Computed values

| Compound | Symmetry | Case | Theory | Atomic volume [Å³ per atom] | measured |
|---|---|---|---|---|---|
| monoclinic Hf-W compound Hf2W | C2/m, monoclinic | - | PBEsol | 19.3 | - |
| tetragonal LaAgSi (lanthanum silver silicide) | I41md, tetragonal | -2.4% biaxial strain in the (001) plane | PBEsol | 22.3 | - |
| monoclinic Mn-Co-Pd-Ni compound MnCoPd2Ni2 | P2/m, monoclinic | -0.75% uniaxial strain along [010] | PET-OMat-S (machine-learned potential) | 12.8 | - |
| rhombohedral ZnPdF6 (zinc palladium fluoride) | R-3, rhombohedral | - | r2SCAN | 12.1 | volume = 12.10 Å³/atom (diffraction) |
| ScNbZn4 | F-43m | - | r2SCAN | 15.7 | - |
| CdAl4Sb4S | R3m | - | WC | 28.5 | - |
| orthorhombic LaNbF7 (lanthanum niobium fluoride) | Pmmm, orthorhombic | - | r2SCAN+rVV10 | 17.1 | - |
| wurtzite GaN | P63mc | +2% biaxial strain in the (11-20) plane | BEEF-vdW | 12.2 | unstrained GaN (P63mc): volume = 11.52 Å³/atom (diffraction) |
| tetragonal yttrium tetraboride | P4/mbm, tetragonal | - | rVV10 | 10.2 | volume = 10.16 Å³/atom (diffraction) |
| orthorhombic TaGeSi | Cmmm, orthorhombic | - | r2SCAN | 15.3 | - |
| SnxCr1−xSe2 (x = 0.952) | P-3m1, trigonal | substitutionally disordered alloy | r2SCAN+rVV10 | 25.9 | - |
| tetragonal PrSmO2Cl2 | P4mm, tetragonal | - | r2SCAN | 18.5 | - |
| cubic Ca3Ir4Ge13 (calcium iridium germanide) | Pm-3n, cubic | - | r2SCAN | 18.5 | - |
| tetragonal NaAgF4 (sodium silver fluoride) | I4/mcm, tetragonal | - | r2SCAN | 13.2 | volume = 13.50 Å³/atom (diffraction) |
| tetragonal Mg-Pd-Pt compound Mg2Pd9Pt | P4/mmm, tetragonal | - | r2SCAN | 15.1 | - |
| monoclinic Sr-Zn-Sn compound SrZnSn2 | P21/m, monoclinic | - | PBEsol | 26.4 | - |
| orthorhombic La-Ga-Al compound La6Ga5Al | Immm, orthorhombic | - | r2SCAN | 27.0 | - |
| Ca2CuAl3 | R-3m | - | LDA | 18.8 | - |
| Fr2CeAgI6 | Fm-3m | - | r2SCAN+U | 46.7 | - |
| triclinic Nd2Cu(SO4)2(TeO3)2 | P-1, triclinic | - | r2SCAN | 14.1 | volume = 14.09 Å³/atom (298 K, diffraction) |
| Cd3HgS2Te2 | P3m1 | +2% uniaxial strain along [0001] | r2SCAN+rVV10+SOC | 29.8 | - |
| tetragonal HfCoBC | P4/nmm, tetragonal | - | r2SCAN | 10.3 | - |
| tetragonal Na2HgSiS4 | I-42m, tetragonal | - | optPBE-vdW | 25.0 | - |
| hexagonal BaSr2Y6O12 (barium strontium yttrium oxide) | P-6, hexagonal | - | r2SCAN | 15.0 | - |